Calculated properties

W₃ZrHf₂N₆ in P6̄2m | PET-OMat-S (machine-learned potential) | bulk elastic modulus 299 GPa
KTaO3 in Pm-3m | MS2 | bulk elastic modulus 209 GPa [experiment: bulk modulus = 235 GPa (cubic perovskite, adiabatic)]
cubic inverse perovskite Ca₃GeO | r2SCAN | bulk elastic modulus 65 GPa
Al₃CuY₂ in P6₃/mmc | r2SCAN | bulk elastic modulus 86 GPa
Pt₂Fe₃ in P3̄m1 | EAM (force field) | bulk elastic modulus 209 GPa
gamma-copper(I) chloride | revPBE | bulk elastic modulus 40 GPa [experiment: bulk modulus = 38.1 GPa (powder, high-pressure neutron diffraction)]
Nb₂Ta₃B₆ in Cmmm | r2SCAN | bulk elastic modulus 295 GPa
AlMgRb₂Ge₂ in Pccm | r2SCAN | bulk elastic modulus 20 GPa
Al₃Ru₄Fe in P4/mmm | r2SCAN | bulk elastic modulus 226 GPa
Pd₅YMgAs₂ in P4/mmm | MACE-MPA-0 (machine-learned potential) | bulk elastic modulus 103 GPa
Bi₂Ag₃K₂Cs in R3̄m | r2SCAN+rVV10 | bulk elastic modulus 22 GPa
Cu4MnS4 in P-43m | r2SCAN | bulk elastic modulus 79 GPa
Sn₂Al₂Co₃ in Immm | r2SCAN | bulk elastic modulus 142 GPa
Ti4Pd4Au in I4/mmm | r2SCAN | bulk elastic modulus 166 GPa
Al₂₀Cr₂Ce in Fd3̄m | r2SCAN | bulk elastic modulus 93 GPa
Ni₂Ti₄Zr in Cmmm | r2SCAN | bulk elastic modulus 135 GPa
TiSiS4 in I41/amd | PBEsol | bulk elastic modulus 93 GPa
LaNiIrO6 in P312 | r2SCAN | bulk elastic modulus 155 GPa
Zn₃La₂Ba in P4/mmm | r2SCAN | bulk elastic modulus 39 GPa
CaFe₂O₇B₂ in R32 | r2SCAN+U | bulk elastic modulus 87 GPa
CdZr3N in Pmmm | MACE-MPA-0 (machine-learned potential) | bulk elastic modulus 104 GPa
C7H7MgNO6 in C2/c | r2SCAN+rVV10 | bulk elastic modulus 34 GPa
SnSc₂C in R3̄m | r2SCAN | bulk elastic modulus 100 GPa
AlSiO3 in P-31m | r2SCAN | bulk elastic modulus 156 GPa